First-principles data

r2SCAN+U gives FeK₂O₄ (space group P3̄m1) a total magnetic moment per atom of 0.00 Bohr magnetons per atom.
r2SCAN, for the best-conducting or the mean polarisation gives CaNiSiZn (space group Cmcm) (remark: above a zero of ε1 at 4.19 eV that is too damped to count) a lowest plasmon energy (best-conducting or mean polarization) of 13.87 eV.
PBEsol predicts that TiZn3 (space group Fm-3m) (remark: doubtful) has a mass density of 7.160 g/cm³.
SevenNet-0 (machine-learned potential) predicts that NiRuSi₂Zr (space group I4̄m2) has a lowest ω_opt(Γ) (< 0 if imaginary) of 114.5 cm-1.
Experiment gives FO3Ti2 (rutile, P42/mnm) a density of 4.26 g/cm³ (X-ray density, X-ray cell). PBEsol predicts that FO₃Ti₂ (space group P4/mmm) has a mass density of 4.34 g/cm³ and an electronic density of states at the Fermi level N(EF) of 0.23 per eV per atom.
In experiments on BaF4Mg (Cmc21), the optical gap is 9.5 eV (absorption onset from transmission and excitation spectra) and the density is 4.539 g/cm³ (orthorhombic, 293 K, X-ray density). PBE0 gives BaF₄Mg (space group Cmc2₁) a calculated smallest valence-to-conduction band separation at the same k-point of 9.99 eV, a mass density of 4.45 g/cm³ and a decomposition energy (negative if stable) of 2 meV/atom.
r2SCAN, harmonic gives Ca₃CoO₆Sc (space group R3̄c) a ratio of upper to lower edge energy of the lowest-energy phonon gap with the r2SCAN meta-GGA (taken as 1 if gapless) of 1, a maximum phonon energy ħω_max (r²SCAN) of 670 cm-1, a lowest optical phonon frequency ω_opt(Γ) in r2SCAN (< 0 if imaginary) of 165 cm-1, a mean vibration frequency of calcium atoms with the r²SCAN meta-GGA of 226 cm-1, an RMS displacement of Ca along one axis at 298 K (r2SCAN) of 0.072 Å and an RMS displacement of Ca along one axis at 0 K (r2SCAN) of 0.0452 Å.
HSE06 predicts that zircon-type HfO₄Si has a calculated smallest valence-to-conduction band separation at the same k-point of 7.66 eV.
r2SCAN predicts that a hydrogen interstitial defect in AlB₄Er (space group Cmmm) (remark: 4f moments left out) has a single-atom hydrogen binding energy in the host of -1.37 eV, a ΔV on adding one H atom of 2.7 Å3 and a net spin moment change of the simulation cell after inserting one hydrogen atom of 0.00 Bohr magnetons.
PBEsol with the coupling to phonons gives ScMgRu2 (space group Fm-3m) a γ of 13.26 mJ/(mol K²).
r2SCAN predicts that EuO₄Sc₂ (space group Cmcm) (species: Ti) has an energy given off on taking up solid Ti of 0 eV per Ti atom and a relative mass increase Δm/m0 for the first Ti uptake step of 0.0 %.
PBEsol predicts that AsI₂La₂ (space group P3̄m1) has a phonon-limited resistivity along the most conductive direction at room temperature of 29.41 μΩ-cm, a maximum-to-minimum directional resistivity ratio of 36.42, a Ziman resistivity ρe-ph at T = 77 K of 8.32 μΩ-cm, a temperature coefficient of the phonon-limited resistivity at room temperature of 0.35 % per K, an electron mean free time in the Drude model at room temperature of 15.9 fs and a ħω_p (PBEsol) of 2.66 eV.
r2SCAN+rVV10 gives BrFFeI (space group P4₂mc) a largest atomic magnetic moment of 3.67 Bohr magnetons, a magnetic polarization J of 0.00 T and a magnetic energy difference ΔE = E_other − EFM (lowest-energy other order) of -49 meV per magnetic atom.
As measured, BiLiMg (F-43m) has a band gap of 0.4 eV (antifluorite type). HSE06's gap, shifted by Allen-Heine-Cardona theory (PBEsol) and a learned potential's expansion (of a structure that only it relaxed) predicts that half-Heusler BiLiMg has a calculated Eg(300 K) of 0.97 eV.
r2SCAN+rVV10 predicts that Cu₂KNaO₄ (space group P2/m) has a total magnetic moment per atom of 0.00 Bohr magnetons per atom.
a learned potential, quasi-harmonic to first order, on a structure that the potential relaxed and DFT didn't gives La₄Pt₃ (space group I4̄3d) a mean linear thermal expansivity at room temperature calculated with a machine-learned force field (MLFF) of 11.1 ppm/K, an average linear CTE (300–1000 K, MLIP) of 11.2 ppm/K, a thermodynamic Grüneisen parameter at room temperature computed with a machine-learned interatomic potential of 1.51, a constant-volume temperature derivative of pressure at room temperature from a machine-learned force field of 2.31 MPa/K, a MLIP-predicted coefficient of thermal expansion αa at room temperature of 11.1 ppm/K and a linear thermal expansion coefficient along the b axis at room temperature from a machine-learned potential of 11.1 ppm/K.
In experiments on S3Tm2 (R-3c), the volume is 24.11 Å³/atom (diffraction). r2SCAN predicts that S₃Tm₂ (space group P1̄) has a volume of 24.3 Å³ per atom.
PBE+D3(BJ) predicts that a sheet of SnHgSeTe (space group R3m) (1 layer) has a cleavage energy Ecl of 0.34 J/m^2.
r2SCAN gives WMoGe2Si2 (space group P4mm) an average DOS within approximately ±0.2 eV of the Fermi level of 0.097 states/eV per atom, a Voigt–Reuss–Hill shear modulus of 177.4 GPa, a Young's modulus (Voigt–Reuss–Hill average) of 412.2 GPa, a C11 of 394.7 GPa, a C12 of 108.7 GPa and a C13 of 89.99 GPa.
PBE predicts that FeS₄ (space group P2₁/c) has a volume of 21.7 Å³ per atom.
r2SCAN predicts that YAl2 (space group Fd-3m) has an EPC constant λ of 0.352 and a mean free path of electrons at room temperature of 7.635 nm.
PBEsol gives CuPt (space group P4/mmm) a Voigt–Reuss–Hill shear modulus of 68.76 GPa, a Young's modulus (Voigt–Reuss–Hill average) of 187.3 GPa, a max. Γ phonon freq. (computed cell) of 239.6 cm-1, an isotropic Poisson ratio (VRH) of 0.362, a longitudinal sound velocity vl (polycrystalline) of 4.430 km/s and a transverse wave speed cT in a polycrystalline solid of 2.061 km/s.
WC predicts that In₃Lu₂Zn₃ (space group Pmm2) has an E_f of -0.29 eV per atom.
HSE06, with the vacuum from r2SCAN+rVV10 predicts that a (112̄0) slab of IInO₆Sr (space group P312) has a surface HSE06-calculated ionization energy (IE) of 8.72 eV and a surface HSE06 electron affinity of 4.38 eV.